Compound  Space group  Case  Theory  Remark  Result  experimental value
Mg8SeTe7  P3m1  -  HSE  -  min. optical phonon freq. at Γ (imag. as negative) 18.99 cm^-1  -
copper mercury bromide (Cu2HgBr6)  C2/c  -  r2SCAN+U+rVV10  -  atomic volume 27.8 Å3/atom  -
Ta-Cu-Al compound TaCu2Al3  P4mm  -  GGA-PBEsol  -  c-axis resistivity scaling figure of merit (ρ_0λ) 12.49 10⁻¹⁶ Ω m²  -
calcium rhodium phosphide (CaRh3P2)  C2/m  (40-1) surface  r²SCAN  -  surface energy σ 1.54 J/m²  -
magnesium beryllium selenide (MgBe3Se4)  P-4m2  -  HSE  -  heat of formation -1.01 eV/atom  -
scandium platinum gallium germanide (Sc2Pt4GaGe)  P4/mmm  -  r²SCAN  -  volumetric mass density 13.13 g/cm3; E_hull (compound itself excluded from the hull) 134 meV atom⁻¹; cohesive energy per atom 5.64 eV/atom; Fermi-level density of states 0.41 per eV per atom  -
orthorhombic lead(II) oxide (100) with a rhombohedral aluminum fluoride (0001) overlayer  -  -  r2SCAN+rVV10  -  ideal work of separation (W_sep) 0.16 J/m²; shortest interatomic distance across the interface 3.24 angstrom; dipole-induced potential shift at the interface 0.12 eV  -
strontium cerium fluoride (SrCeF6)  Fm-3m  -  r2SCAN shifted to the HSE06 gap  -  direct absorption edge (α = 10 μm⁻¹) 5.88 eV; direct absorption coefficient at 589 nm 0.00 per μm; theoretical maximum power conversion efficiency of a 0.5 μm thick solar cell from direct absorption 0.0 %  -
La-Rh-Au compound La6RhAu3  P21/c  -  r²SCAN  -  La–Rh nearest-neighbor distance 2.78 angstrom; La–Au nearest-neighbor distance 3.00 angstrom  -
monoclinic neodymium orthophosphate  -  -  r2SCAN+rVV10  -  atomic volume 12.1 Å3/atom  volume 12.14 Å³/atom (diffraction)
β-GaS  P63/mmc  holes  HSE06 with spin–orbit coupling  -  S at carrier concentration 1e+18 cm⁻³ and T = 900 K 618 μV/K; S at carrier concentration 1e+19 cm⁻³ and T = 900 K 420 μV/K; S at carrier concentration 1e+20 cm⁻³ and T = 900 K 224 μV/K  -
NiRuF5  C2/c  -  r2SCAN+U  has imaginary modes  minimum phonon frequency (negative if imaginary) -95 cm^-1; max. phonon frequency 631 cm^-1; highest long-wavelength LO phonon frequency ω_LO 630 cm^-1  -
δ-gallium(II) selenide  -  Se-site O (O_{Se}), Wyckoff 2b, x = 1/3, y = 2/3, z = 0.61, at the chemical potential limit most favourable to the defect  r2SCAN+rVV10 with HSE06 band edges  -  formation energy in the 0 charge state with the Fermi level at the valence band maximum 0.98 eV; formation energy in the -1 charge state with the Fermi level at the valence band maximum 2.88 eV  -
HP-clinoenstatite magnesium metasilicate  -  O-site N (N_{O}), 8f site at (0.15, 0.44, 0.58)  r2SCAN with HSE06 band edges  further charges may be stable  trap level E_t − E_v (0/-1) 2.57 eV; trap depth E_c − E_t (0/-1) 4.07 eV  -
K0.5Ag0.5TaO3/AgTaO3 on K0.5Ag0.5TaO3(001)  -  -  a dielectric-dependent hybrid with spin–orbit coupling  this method failed a lab check: barrier for electrons  conduction band discontinuity ΔE_c (positive if higher in AgTaO3) 0.0538 eV  -
K5AmTaP4  Cc  -  r2SCAN+rVV10  -  net spin moment 0.64 Bohr magnetons per atom  -
cobalt monoboride (CoB)  Pnma  -  r²SCAN  -  bulk modulus 327 GPa  -
Li-Lu-Zn compound LiLuZn  P-62m  -  r²SCAN  -  DOS within ~0.4 eV of E_F 0.729 states/eV per atom  -
lithium thulium scandium selenide (Li3Tm2ScSe6)  C2/m  -  r²SCAN  -  m_e* 0.54 m0  -
lanthanum nickel silver germanide (La2Ni4AgGe3)  P-4m2  -  r²SCAN  -  unscreened Drude ħω_p 3.94 eV; smallest principal value of unscreened ħω_p 2.98 eV; lowest volume plasmon energy E_p 14.13 eV; plasmonic figure of merit −ε′/ε″ at 633 nm 0.11; solar energy absorption of an opaque layer 44 %; daylight transmission at 10 nm thickness 30 %  -
bismuth uranium oxide (Bi6UO12)  R-3  -  HSE  -  theoretical direct gap E_g^dir 3.33 eV; theoretical E_g^SOC 3.02 eV; theoretical lowest direct energy gap with spin–orbit effects 3.07 eV  -
Mg-Rh-Pt-In compound Mg3Rh2PtIn3  P-62m  -  HSE  without LO-TO splitting  maximum zone-center phonon frequency (no LO-TO splitting) 313 cm^-1  -
Cs3As2Br6Cl3  P-3m1  -  r2SCAN+rVV10  -  atomic volume 31.9 Å3/atom  -
potassium copper selenide (KCu2Se2)  I4/mmm  (103) surface  r2SCAN+rVV10  -  surface energy σ 0.42 J/m²  -